| Compound | Space group | Case | Method | Remark | Result | experiment |
|---|---|---|---|---|---|---|
| SrSnTa2O7 | I-4m2, No. 119 | - | HSE06 with spin–orbit coupling | - | a-axis Seebeck coefficient αa (undoped, T = 900 K) -353 μV/K | - |
| P in place of Si at the interface of C49-TiSi2(131) on Si(111) | - | 1.3×10¹⁴ per cm² | HSE | an idealized interface; the same calculation in r2SCAN failed its lab check | ΦBn 0.67 eV; SBH for holes 0.48 eV | - |
| Ti8VGa2 | Immm, No. 71 | - | r²SCAN | - | zz component of the V electric-field-gradient tensor in its principal axis system -7.58 ×10²¹ V/m²; V quadrupolar asymmetry parameter ηQ 0.37; absolute value of the nuclear quadrupole coupling constant of vanadium 9.53 MHz; highest pure quadrupole resonance frequency of vanadium 2.01 MHz; zz component of the Ga electric-field-gradient tensor in its principal axis system 2.48 ×10²¹ V/m²; Ga quadrupolar asymmetry parameter ηQ 0.79 | - |
| CaSiTeO6 | P-6c2, No. 188 | - | r²SCAN | - | softest optical mode frequency at q = 0 (negative if unstable) 62.83 cm^-1; mean clamped-ion dielectric constant 3.196; mean long-wavelength refractive index 1.788; signed birefringence (nε − nω) -0.148 | - |
| Nb2VRh | P42/mmc | - | r²SCAN | - | ε″ (interband, 0.5 eV) 97; ε″ (interband, 0.75 eV) 84; ε″ (interband, 1 eV) 65; ε″ (interband, 1.25 eV) 62; ε″ (interband, 1.5 eV) 52; ε″ (interband, 2 eV) 37 | - |
| ZrTi2Si6 | C222, No. 21 | - | HSE | - | calculated energy band gap 0.00 eV | - |
| LaTiSi | P4/nmm, No. 129 | - | r²SCAN | - | magnetic moment per atom 0.00 μB/atom | - |
| CsGd2CuS4 | Cmcm, No. 63 | - | r2SCAN+rVV10 | - | energy above hull (E_hull) 0.0 meV atom⁻¹; atomisation energy per atom 5.13 eV atom⁻¹; mass density 5.43 g/cc | - |
| Pr3WO6Cl3 | P63/m, No. 176 | - | r²SCAN | - | phonon free energy at 50 K 55 meV atom⁻¹; phonon free energy at 100 K 53 meV atom⁻¹; phonon free energy at 200 K 40 meV atom⁻¹; phonon free energy at 298 K 19 meV atom⁻¹; phonon free energy at 600 K -83 meV atom⁻¹; phonon free energy at 1000 K -275 meV atom⁻¹ | - |
| Y2Ni16Ga | R3m | - | r²SCAN | - | density of states at the Fermi level 1.06 per eV per atom | - |
| CsInTe | P3m1, No. 156 | - | GGA-PBEsol | - | C33 22.98 GPa; C44 12.37 GPa; largest normal-mode wavenumber at the simulation cell's Brillouin-zone center 126.6 cm^-1; ν_VRH 0.316; longitudinal sound speed in the polycrystalline material 2.263 km/s; aggregate shear-wave velocity VS 1.173 km/s | - |
| ordered PtSe1.5Te0.5 | P3m1, No. 156 | - | r2SCAN+D3(BJ) | - | length of lattice vector a 3.820 Å; c 10.29 Å; mass density 9.635 g/cc; mean NN distance 2.559 Å | - |
| Mo2P4O15 | P21/c, No. 14 | - | r2SCAN+U | - | E(VB) − E(VB−1) in the spin channel of the valence-band maximum 0.00 eV | - |
| Ti2ReB2 | P4/mbm, No. 127 | - | GGA-PBEsol | - | average volume per atom 10.9 Å³/atom | volume = 11.09 Å³/atom (diffraction) |
| C6H14ClNO5 | P21 | - | r2SCAN+rVV10 shifted to the HSE06 gap | - | static index of refraction (electronic only) 1.59; ε∞ 2.52; refractive index at a wavelength of 589 nm 1.60; long-wavelength birefringence 0.015; birefringence at 589 nm 0.015; Abbe number 71 | - |
| CoRh2Pt | I-4m2, No. 119 | - | r2SCAN with spin–orbit coupling | - | Co orbital moment for magnetization along the c axis 0.084 Bohr magnetons; m_orb(Co) for M ∥ a 0.081 Bohr magnetons; m_orb(Pt) for M ∥ a 0.044 Bohr magnetons | - |
| La3Pd | Pnma, No. 62 | - | r²SCAN | - | CIELAB lightness L* 85; a* (CIELAB colour) 0.00; color parameter b* 9; CIELAB chroma 9 | - |
| CdBe3S3Se | Pmm2 | - | r²SCAN | - | mass density 3.735 g/cc; mean NN distance 2.198 Å; length of lattice vector a 3.618 Å; b 3.618 Å; c 10.69 Å; mean distance d_avg of the 4 nearest atoms from the Be site 2.174 Å | - |
| CuHg2BS4 | I-4 | La on Hg's site, site 2c at 0 0.5 0.25 | DD-RSH-CAM | - | (+/0) donor level above the valence band 1.50 eV; (+/0) donor level below the conduction band 0.00 eV | - |
| C7H5I2NO2 | P-1, No. 2 | - | r2SCAN+D3(BJ) | - | calculated direct band gap 2.837 eV | - |
| Ba(BF4)F | Pmn21, No. 31 | - | r²SCAN | - | average volume per atom 13.6 Å³/atom | - |
| Pd3Zn | Pm-3m, No. 221 | (001) in-plane biaxial strain of -1.5% | PET-OMAD-S (machine-learned potential) | without LO-TO splitting | highest optical phonon frequency at Γ 233 cm^-1 | - |
| Cu(NO3)2 | P-1 | - | r2SCAN with spin–orbit coupling | - | orbital magnetic moment of copper with spins along [−0.51 1 0.85] 0.028 Bohr magnetons; orbital magnetic moment of copper with spins along [1 0.30 0.65] 0.032 Bohr magnetons | - |
| chalcopyrite cadmium tin arsenide (312) surface | - | - | r2SCAN+rVV10 | - | specific surface energy 0.79 J/m2 | - |
| hP12-WB2 | P63/mmc | dilute V solute on W's site | r²SCAN | - | solution energy at the solubility limit -0.01 eV; volume change -2.4 Å³ per solute atom | - |
| cesium iodide (CsI) | P63/mmc, No. 194 | - | HSE | - | calculated direct band gap 4.814 eV | CsI (CsCl type, Pm-3m): band gap = 6.1 eV |
| LaMg4In2 | P42/mnm, No. 136 | - | r²SCAN | - | real part of the dielectric constant at a wavelength of 633 nm -11; imaginary part of the dielectric constant at a wavelength of 633 nm 21 | - |
| Cd5HgSSe5 | R3, No. 146 | - | r²SCAN | - | calculated energy band gap 0.82 eV | - |
| αII-vanadyl phosphate | - | negative charge carriers (e⁻) | HSE06 with spin–orbit coupling | The electrons are so heavy that they may hop rather than move in bands, which the calculation assumes | maximum PF/τ at 300 K 12 ×10¹⁰ W/(m K² s); maximum PF/τ at 600 K 18 ×10¹⁰ W/(m K² s); maximum PF/τ at 900 K 17 ×10¹⁰ W/(m K² s) | - |
| GaTaF6 | Fm-3m, No. 225 | - | r²SCAN | - | E_f -3.04 eV atom⁻¹ | - |
| Ta4Nb2Au3C3 | C2/c | - | r²SCAN | - | zz component of the Nb electric-field-gradient tensor in its principal axis system 3.35 ×10²¹ V/m²; Nb quadrupolar asymmetry parameter ηQ 0.10; absolute value of the nuclear quadrupole coupling constant of niobium 25.9 MHz; highest pure quadrupole resonance frequency of niobium 4.32 MHz | - |
| Y3Mg4Cu4 | Immm, No. 71 | - | r²SCAN | - | reflectance at 450 nm 60 %; reflectance at 550 nm 67 %; reflectance at 633 nm 65 %; reflectance at 650 nm 64 % | - |